With DFT-r2SCAN, we obtain for Sc₆Si₂PSe₃ [No. 12] a cell volume per atom of 20.3 Å3/atom.

Calculations on Cr₂W₃V₃ [No. 71] with DFT-r2SCAN yield a cell volume per atom of 13.8 Å3/atom.

Calculations on Ti3Tc2Al [P4/mmm] with DFT-r2SCAN yield a cell volume per atom of 15.3 Å3/atom.

Calculations on Pd₂MgRb₂O₆ [No. 12] with DFT-r2SCAN yield a cell volume per atom of 14.4 Å3/atom.

With DFT-r2SCAN, we obtain for a random alloy of MgSi0.25Ge0.75P2 [I-42d] a cell volume per atom of 21.8 Å3/atom.

Calculations on SnCrBa₂O₆ [No. 139] with r2SCAN+U yield a cell volume per atom of 13.1 Å3/atom.

Calculations on Sn₃TiS₅Se₃ [No. 156] with r2SCAN+rVV10 yield a cell volume per atom of 23.4 Å3/atom.

Calculations on RuCo₇ [No. 225] with DFT-r2SCAN yield a cell volume per atom of 11.4 Å3/atom.

With r2SCAN+rVV10, we obtain for LiNi₈ [No. 139] a cell volume per atom of 10.4 Å3/atom.

Calculations on NiSr₂B₁₀ [No. 55] with DFT-r2SCAN yield a cell volume per atom of 10.5 Å3/atom.

Calculations on Al₄PdIr₃ [No. 123] with DFT-r2SCAN yield a cell volume per atom of 13.6 Å3/atom.

Calculations on WLaO₄ [No. 65] with PBEsol+U yield a cell volume per atom of 14.3 Å3/atom.

Calculations on O3-type NaCrS2 [R-3m] with DFT-r2SCAN yield a cell volume per atom of 17.9 Å3/atom. Measurements on NaCrS2 (R-3m) find a volume of 17.67 Å³/atom (4 K, diffraction).

Calculations on Hg₂Ca [No. 191] with DFT-r2SCAN yield a cell volume per atom of 25.2 Å3/atom.

Calculations on La3Co4Ga2 [C2/m] with DFT-r2SCAN yield a cell volume per atom of 20.1 Å3/atom.

Calculations on TaMnPt14 [P4/mmm] with DFT-r2SCAN yield a cell volume per atom of 15.3 Å3/atom.

Calculations on Al₃As₂Sb [No. 44] with MACE-MPA-0+D3(BJ) (machine-learned potential) yield a cell volume per atom of 24.4 Å3/atom.

Calculations on Cr2FeAl [Immm] with DFT-r2SCAN yield a cell volume per atom of 12.4 Å3/atom.

Calculations on tantalum pentoxide (Ta₂O₅) [No. 65] (+2.4% equibiaxial strain in (100)) with DFT-HSE06 yield a cell volume per atom of 14.2 Å3/atom. In experiments on unstrained Ta2O5 (Pmmm), the volume is 12.73 Å³/atom (diffraction).

With DFT-r2SCAN, we obtain for Fe2Co5 [C2/m] a cell volume per atom of 11.2 Å3/atom.

Calculations on Ga₁₆Rh₇Zr₆ [No. 225] with DFT-r2SCAN yield a cell volume per atom of 16.1 Å3/atom.

With DFT-r2SCAN, we obtain for orthorhombic cesium lead bromide (ε_[010] = -1.6%, uniaxial) a cell volume per atom of 38.3 Å3/atom. In experiments on unstrained CsPbBr3 (Pnma), the volume is 39.83 Å³/atom (diffraction).

Calculations on GaMn₃Zr₂ [No. 194] with DFT-r2SCAN yield a cell volume per atom of 17.0 Å3/atom.

Calculations on Te2As2S [R-3m] with HSE06+D3 yield a cell volume per atom of 25.0 Å3/atom.